Ge1 Si1 Sr1 Zn2 (I4mm, No. 107) was studied in r2SCAN, where its plasma energy ħω_p equals 3.82 eV, its √⟨v_F²⟩ equals 8.59 ×10⁵ m/s, its resistivity–mean free path product (ρλ) equals 30.0 ×10⁻¹⁶ Ω m², its minimum plasma frequency equals 3.04 eV, its largest intraband plasma frequency equals 4.16 eV and its ρλ product along the best axis equals 26.4 ×10⁻¹⁶ Ω m².

Within HSE06, N_O in amorphous gallium-oxygen (40 at.% Ga and 60 at.% O) (remark: this method failed its lab check; a learned potential made the glass) is found to have a site-to-site standard deviation of the ε(+1/0) transition level relative to the valence band maximum of 0.77 eV, a site-to-site standard deviation of the ε(0/-1) transition level relative to the valence band maximum of 0.28 eV and a site-to-site standard deviation of the ε(+1/-1) transition level relative to the valence band maximum of 0.33 eV.

Vacancy-mediated calcium self-diffusion in Ca1 Cu2 O4 (I4_1/a, No. 88) (ion charge: 2, path: the easiest) was studied in HSE06 on a learned potential's paths, where its diffusion energy barrier equals 1.72 eV.

a film of BaS3(001) on RbBr(100) was studied in r²SCAN+rVV10, where its W_sep equals 0.175 J/m², its shortest nearest-neighbour distance across the interface equals 3.41 Å and its interfacial dipole equals 0.160 eV.

Within r²SCAN+rVV10 and r²SCAN, F2 O2 W1 (Pmc2_1, No. 26) is found to have a frequency of the most intense Raman mode of 831 cm^-1, a percent of the area under the Raman spectrum due to the strongest band of 38, a Raman efficiency (strongest line) of 730 ×10⁻⁹ per cm per sr, a Raman scattering efficiency dS/dΩ summed over all modes of 1900 ×10⁻⁹ per cm per sr and an average electronic contribution to the dielectric constant of 2.64.

Ba2 O1 Sn1 Sr1 (Imma, No. 74) was studied in r²SCAN with spin–orbit coupling (remark: The undoped crystal's own electrons and holes change the coefficient by 10 μV/K or more up to 10¹⁹ per cm³ at 300 K, up to 10²⁰ at 600 K and up to 10²⁰ at 900 K, and the second set's often at heavier doping and lower temperature too. Those values, of which some even have their sign reversed, hang on the overlap, and on giving electrons and holes the same relaxation time. r2SCAN can close a real gap. HSE06 gives these bands no gap), where its intrinsic Seebeck coefficient at 300 K with DOS scattering equals 4 μV/K, its intrinsic Seebeck coefficient at 600 K with DOS scattering equals 25 μV/K and its intrinsic Seebeck coefficient at 900 K with DOS scattering equals 28 μV/K.

BaSi2O2N2 (Pbcn) was studied in r2SCAN, where its DOS effective mass m_d* of the conduction band equals 1.4 m_0, its 300 K effective density of conduction-band states N_C equals 4.1e+19 per cm³, its energy offset of the second conduction band from the first equals 0.00 eV, its effective mass of holes equals 2.5 m_0, its density of states effective mass of holes equals 2.2 m_0 and its effective density of states in the valence band at 300 K equals 8.4e+19 per cm³.

6H-BaTcO3 (P6_3/mmc, No. 194) was studied in HSE06, where its calculated bandgap energy equals 2.89 eV.

Cd2Zn2Se3Te (R3m) was studied in Stillinger-Weber (force field), where its wavenumber of the lowest-lying optical phonon at the Brillouin zone centre (negative if imaginary) equals 49.04 cm^-1.

Ca1 Mo2 O7 (P2_1, No. 4) was studied in r2SCAN, where its calculated band gap of the nonpolar reference structure equals 3.91 eV.

Within r2SCAN, Co1 Cr1 Ge1 (P6_3/mmc, No. 194) is found to have a volume per atom of 12.5 A^3/atom. In experiments on Co1 Cr1 Ge1 (P63/mmc), the volume is 12.43 Å³/atom (300 K, diffraction).

Al1 Ga3 N4 (Cm, No. 8) was studied in r2SCAN, where its frequency of the strongest IR mode equals 556 cm^-1, its IR intensity of the most intense mode equals 2185 km/mol, its combined IR intensity of all vibrational modes equals 7485 km/mol and its highest polar LO phonon frequency equals 796 cm^-1.

Ca2 Cu1 O6 Ru1 (C2, No. 5) was studied in r²SCAN shifted to the HSE06 gap, where its n_b(589 nm) equals 2.59, its n at 589 nm along the indicatrix axis 27° from the crystallographic c axis equals 2.15 and its refractive index at 589 nm for light polarized at 62° to a equals 3.11.

Within r²SCAN with HSE06 band edges, Ni_Ga in Ag1 Ga1 S4 Si1 (I-4, No. 82) (Δμ at the growth limit of lowest defect ΔH_f) (remark: further charges may be stable) is found to have a charge-state +3 formation energy (E_F at the VB maximum) of 1.12 eV, a charge-state +2 formation energy (E_F at the VB maximum) of 0.97 eV, a charge-state +1 formation energy (E_F at the VB maximum) of 0.44 eV, a charge-state 0 formation energy (E_F at the VB maximum) of 0.88 eV, a charge-state -1 formation energy (E_F at the VB maximum) of 2.16 eV and a charge-state -2 formation energy (E_F at the VB maximum) of 5.18 eV.

Ca1 Co1 F6 (R-3, No. 148) was studied in r²SCAN+U and HSE06, where its high-frequency dielectric constant ε_∞ equals 2.48, its ionic dielectric constant equals 3.14, its refractive index equals 1.58, its Δn equals 0.012, its normal-incidence reflectivity from ε_∞ equals 0.050 and its electronic polarizability α_e equals 8.28 Å³ per formula unit.

Re4 Si2 Y1 (P4_2/mnm, No. 136) was studied in r2SCAN, where its E_f equals -0.52 eV atom⁻¹.

Ca2TiO4 (Pnma) was studied in r2SCAN, where its energy above the convex hull equals 0.0 meV/atom, its crystal binding energy relative to isolated atoms equals 6.27 eV atom⁻¹ and its calculated density equals 3.08 g/cm³.

K4 Pa1 Sc3 Te8 (R-3m, No. 166) was studied in r²SCAN+rVV10, where its energy above the convex hull equals 18 meV/atom, its crystal binding energy relative to isolated atoms equals 4.09 eV atom⁻¹, its calculated density equals 4.85 g/cm³ and its formation energy with SOC equals -1.379 eV atom⁻¹.

Within r2SCAN, Fe2 Ir1 Si1 (Immm, No. 71) is found to have a nearest-neighbour Fe–Fe distance of 2.48 Å and a minimum iridium–silicon bond distance d_min of 2.48 Å.

Hf2TiAgC (P4/mmm) was studied in r2SCAN, where its C_abs/V of a small sphere in water (400–700 nm) equals 13 μm²/μm³ and its C_abs/V of a small sphere in water (700–1350 nm) equals 4.9 μm²/μm³.

Within r²SCAN+rVV10 with HSE06 band edges, La on Cu's site in La3CuSnSe7 (P63) (in the growth that favours it most) (remark: further charges may be stable) is found to have a charge-state +2 formation energy (E_F at the VB maximum) of 0.27 eV.

Within r2SCAN, Bi2InO5 (Pnma) is found to have a minimum indium–oxygen bond distance d_min of 2.09 Å and a minimum bismuth–oxygen bond distance d_min of 2.15 Å.

SrLaPd10 (Pmmm) was studied in r2SCAN, where its average Bader charge of Sr equals 1.44 e, its average Bader charge of La equals 1.71 e and its average Bader charge of Pd equals -0.32 e.

BaCuSi2As3 (Pnma) was studied in r²SCAN shifted to the HSE06 gap, where its index of refraction along a at a wavelength of 589 nm equals 3.57, its n_b(589 nm) equals 4.10 and its refractive index for 589 nm light polarised parallel to the c-axis equals 4.08.

C1 Nb1 Ta1 (Fmmm, No. 69) was studied in SevenNet-l3i5 (machine-learned potential), where its volume per atom equals 13.2 A^3/atom.

Ga2 Sc1 Zr1 (Amm2, No. 38) was studied in r2SCAN, where its PDOS(E_F) of scandium 3d orbitals per eV per atom of Sc equals 1.00, its PDOS(E_F) of zirconium 4d orbitals per eV per atom of Zr equals 1.16, its PDOS(E_F) of gallium 4s orbitals per eV per atom of Ga equals 0.008 and its PDOS(E_F) of gallium 4p orbitals per eV per atom of Ga equals 0.24.

Within r2SCAN, ordered Hf0.5Zr0.5 (C2/m, No. 12) is found to have a colour parameter L* of 83, an a* coordinate in CIELAB color space of -3, a colour coordinate b* of 2 and a chroma (C*_ab) of 3.

Cs1 Na1 Po1 (P4/nmm, No. 129) was studied in r²SCAN+rVV10, where its DOS effective mass m_d* of the conduction band equals 0.20 m_0, its 300 K effective density of conduction-band states N_C equals 2.3e+18 per cm³, its energy offset of the second conduction band from the first equals 0.69 eV, its effective mass of holes equals 1.3 m_0, its density of states effective mass of holes equals 2.3 m_0 and its effective density of states in the valence band at 300 K equals 8.5e+19 per cm³.

Al2 La4 O9 (P2_1/c, No. 14) was studied in r2SCAN, where its static ε_r equals 15.1.

Within HSE06 with spin–orbit coupling, As1 Au1 Ge1 (C2, No. 5) is found to have an intrinsic thermopower along the most conductive direction at 300 K of 190 μV/K, an intrinsic thermopower along the most conductive direction at 600 K of 162 μV/K, an intrinsic thermopower along the most conductive direction at 900 K of 123 μV/K, a Seebeck coefficient α without doping (second most conductive axis, T = 300 K) of -526 μV/K, a Seebeck coefficient α without doping (second most conductive axis, T = 600 K) of -222 μV/K and a Seebeck coefficient α without doping (second most conductive axis, T = 900 K) of -87 μV/K.

F1 Nb1 O1 (P-1, No. 2) was studied in r2SCAN, where its E_f equals -2.76 eV atom⁻¹.

Be2SiO4 (R-3) was studied in HSEsol, where its E_f equals -2.98 eV atom⁻¹. Experimentally, it has a formation enthalpy of -2149.3 kJ/mol, or -3.1823 eV/atom (phenacite, 298 K).